Calculated properties

Sc2TaC2 (space group C2/c) / DFT-r2SCAN / formation energy: -0.8 eV/atom
Pm-3m TmTl(100)/I4/mmm Ba2PbO4(001) stack / r2SCAN+rVV10 (remark: this method failed a lab check: work of separation) / work of separation: 3.58 J/m²
YNb3S6 (space group P63/mcm, hexagonal), valence-band holes / r2SCAN with spin–orbit coupling (remark: The undoped crystal's own electrons and holes change the coefficient by 10 μV/K or more up to 10¹⁸ per cm³ at 600 K and up to 10¹⁹ at 900 K, and the second set's often at heavier doping and lower temperature too. Those values hang on the gap, and on giving electrons and holes the same relaxation time. r2SCAN usually makes a gap too narrow. HSE06 gives these bands a gap of 0.85 eV) / Seebeck coefficient at 900 K (doping 1e+19 per cm³): 289 μV/K / Seebeck coefficient at 900 K (doping 1e+20 per cm³): 212 μV/K / Seebeck coefficient at 900 K (doping 1e+21 per cm³): 103 μV/K
NaVSi2O6 (space group C2/c) / r2SCAN+U / Neel temperature: 12 K / mean field temperature: 40 K / Curie Weiss temperature: -34 K / magnon bandwidth: 11 meV / fastest magnon speed: 3.9 km/s / slowest magnon speed: 1.5 km/s [measured: Néel temperature = 19 K]
AgC4N3 (space group Ima2, orthorhombic) / r2SCAN+D4 / density: 2.73 g/cm³ / energy above competing phases: 514 meV/atom
NiBe4Al (space group F-43m) / DFT-r2SCAN / magnetic moment: 0.0 μB/atom
ScCu6Au6 (space group Immm, orthorhombic) / DFT-r2SCAN / colour CIELAB (L*): 81 / colour CIELAB (a*): 4 / colour CIELAB (b*): 0.00 / colour CIELAB (C*): 4
TaV2Al4 (space group I4/mmm) / DFT-r2SCAN (remark: metallic, and in good metals electrons carry most of the heat) / bulk over shear modulus: 1.36 / longitudinal sound speed: 6.70 km/s / transverse sound speed: 4.08 km/s / mean sound speed: 4.51 km/s / Debye temperature: 542 K / minimum lattice thermal conductivity: 1.3 W/(m K)
La3ZnGe2 (space group Pnma, orthorhombic) / DFT-r2SCAN / formation energy: -0.8 eV/atom
C5H8O4 (space group C2/c, monoclinic) / DFT-HSE06 / theoretical least direct gap: 6.84 eV / theoretical band gap with spin-orbit coupling: 6.82 eV
KSi2P3 (space group C2/c, monoclinic), substitutional Cr on the Si site (Cr(Si)), 8f (0.22, 0.44, 0.63), growth conditions giving the lowest defect formation energy / r2SCAN with HSE06 band edges (remark: further charges may be stable) / formation energy with Fermi level in mid gap: 1.51 eV
Rb4CdF6 (space group R-3c, rhombohedral) / r2SCAN shifted to the HSE06 gap / onset of direct absorption at 1 per μm: 7.33 eV / theoretical onset above band gap: 0.64 eV / onset of direct absorption at 10 per μm: 7.97 eV / direct absorption at 589 nm: 0.00 per μm / efficiency of an ideal solar cell 0.5 μm thick by direct absorption: 0.0 %
La3Ir4Si4 (space group Immm, orthorhombic) / DFT-r2SCAN / formation energy: -1.1 eV/atom
LiCaCrF6 (space group P312, trigonal) / DFT-HSE06 / theoretical band gap: 6.0 eV
C18H10Cd2N4O12 (space group C2/m, monoclinic) / r2SCAN+rVV10 / volume: 10 Å³/atom [measured: volume = 10.63 Å³/atom (295 K, diffraction)]
BaSrPdSi3 (space group Fmmm) / DFT-r2SCAN / wavelength (dip in reflectance): 500 nm / reflectance (dip in reflectance): 32 %
HfSnSe4 (space group C2/m, monoclinic) / r2SCAN+D3(BJ) / theoretical band gap: 0.7 eV
NbCoNiPt (space group Pmmm, orthorhombic) / DFT-r2SCAN / elastic constant (C11): 307 GPa / elastic constant (C12): 167 GPa / elastic constant (C13): 171 GPa / elastic constant (C22): 320 GPa / elastic constant (C23): 167 GPa / elastic constant (C33): 388 GPa
Bi2Nb3S6 (space group P63/mcm, hexagonal) / DFT-r2SCAN / mean Bader basin volume (Bi): 36.5 Å³ / mean Bader basin volume (Nb): 12.9 Å³ / mean Bader basin volume (S): 23.2 Å³
CeTiO3Cl (space group C2/m, monoclinic) / r2SCAN+U / magnetic moment: 0.2 μB/atom
KSnI2Br (space group P21/m) / r2SCAN+rVV10 / quadrupole coupling size (Br): 216 MHz / highest NQR line (Br): 109 MHz
Ba3Al2ZrO8 (space group P-3m1) / DFT-r2SCAN / electron density of states mass: 4.6 m_e / effective density of conduction states at 300 K: 2.5e+20 per cm³ / distance to the next conduction band: 0.00 eV / hole mass: 4.5 m_e / hole density of states mass: 5.5 m_e / effective density of valence states at 300 K: 3.3e+20 per cm³
Ta3Cr3N (space group Fd-3m) / DFT-r2SCAN / log moment slope with log volume: 9.39 / hydrostatic bulk modulus: 255 GPa
BaGaSnH (space group P3m1, trigonal) / r2SCAN with spin–orbit coupling (remark: The undoped crystal's own electrons and holes change the coefficient by 10 μV/K or more up to 10¹⁸ per cm³ at 600 K and up to 10¹⁹ at 900 K, and the second set's often at heavier doping and lower temperature too. Those values hang on the gap, and on giving electrons and holes the same relaxation time. r2SCAN usually makes a gap too narrow. HSE06 gives these bands a gap of 0.69 eV) / undoped Seebeck coefficient (a, 300 K): -303 μV/K / undoped Seebeck coefficient (a, 600 K): -189 μV/K / undoped Seebeck coefficient (a, 900 K): -142 μV/K / undoped Seebeck coefficient (c, 300 K): -326 μV/K / undoped Seebeck coefficient (c, 600 K): -181 μV/K / undoped Seebeck coefficient (c, 900 K): -188 μV/K